Experimental results

[measured] SrCuO2 (orthorhombic zigzag-chain, Cmcm, 16 atoms per cell, single crystal, Cmcm setting): volume of the conventional unit cell = 229 Å³
[measured] SeO2 (C47 type, P42/mbc, Z = 8): volume of the conventional unit cell = 354.6 Å³
[measured] Tl2S (P-3m1, Z = 1, diffraction): volume of the conventional unit cell = 86.13 Å³
[measured] Pr2O3 (cubic D5_3, Ia-3, Z = 16): volume of the conventional unit cell = 1382 Å³
[measured] PrFeSi2 (Cmcm, 16 atoms per cell, diffraction): volume of the conventional unit cell = 280.8 Å³
[measured] Sr2Bi3 (Pnna, Z = 4, diffraction): volume of the conventional unit cell = 700.7 Å³
[measured] SnPd3 (P4/mmm, 4 atoms per cell, diffraction): volume of the conventional unit cell = 61.62 Å³
[measured] ZrV2 (Cu2Mg type, Fd-3m, 24 atoms per cell): volume of the conventional unit cell = 412.7 Å³